Computed values

## CdGa4Sb4Se (R3m)
HSE06+D3 results
volume: 27.7 Å³ per atom

## Y2Cr4Ge3C3 (C2/c)
DFT (r2SCAN) results
volume: 13.8 Å³ per atom

## CsHgBeF6 (C2)
DFT (r2SCAN) results
volume: 17.7 Å³ per atom

## SrCu2O2 (I41/amd)
rigid-ion Morse (force field) results
remark: doubtful: it relaxed to a cell whose proportions differ from the given one's by over 8%
volume: 13.7 Å³ per atom

## ordered GaP0.75As0.25 (P-43m)
GFN1-xTB (tight binding) results
volume: 22.8 Å³ per atom

## SrZrN2 (R-3m), +1.2% biaxial strain in the (0001) plane
MACE-MPA-0 (machine-learned potential) results
volume: 15.0 Å³ per atom

## KNa2Au3P2 (R-3m)
hybrid DFT (HSE06) results
volume: 23.8 Å³ per atom

## TiRh6Zn5 (Cmmm)
DFT (r2SCAN) results
volume: 13.4 Å³ per atom

## BiSc3Te2 (Immm)
r2SCAN+rVV10 results
volume: 25.7 Å³ per atom

## Sr16FeSc7W8O48 (P-1)
r2SCAN+U results
volume: 12.9 Å³ per atom

## SrCaAl4Pt2Pb2 (Amm2)
SevenNet-0 (machine-learned potential) results
remark: doubtful: it relaxed to a cell whose proportions differ from the given one's by over 8%
volume: 23.3 Å³ per atom

## PdNi6Cu3Sn2 (P-3m1)
SevenNet-0 (machine-learned potential) results
volume: 12.9 Å³ per atom

## W5GeSi4 (P4/mmm)
DFT (r2SCAN) results
volume: 14.2 Å³ per atom

## Y5PdTe4 (I4/m)
r2SCAN+rVV10 results
volume: 28.3 Å³ per atom

## Cs3GeCl6 (P21/c)
r2SCAN+rVV10 results
volume: 34.7 Å³ per atom

## YCo6Si6 (P6/mmm)
DFT (r2SCAN) results
volume: 12.1 Å³ per atom

## Cu2As2O7 (C2/m)
DFT (r2SCAN) results
volume: 12.3 Å³ per atom
measured: Cu2As2O7 (C2/c): volume 12.40 Å³/atom (293 K, diffraction)

## Ga3BAs4 (P-4m2)
DFT (r2SCAN) results
volume: 20.3 Å³ per atom

## GaSH (P-6m2)
PET-OMat-S (machine-learned potential) results
volume: 12.4 Å³ per atom

## Y3FeZn (C2/m)
DFT (r2SCAN) results
volume: 25.1 Å³ per atom

## IrPtSnSiSb (P21)
r2SCAN+rVV10 results
volume: 19.3 Å³ per atom

## NbIrSe4 (Pmn21)
r2SCAN+rVV10 results
volume: 21.9 Å³ per atom

## Cs2LiAs (Cmcm)
r2SCAN+rVV10 results
volume: 36.4 Å³ per atom

## ordered Ba0.5Sr0.5Zn0.5Cd1.5AlSi (P1)
HISS+SOC results
volume: 23.0 Å³ per atom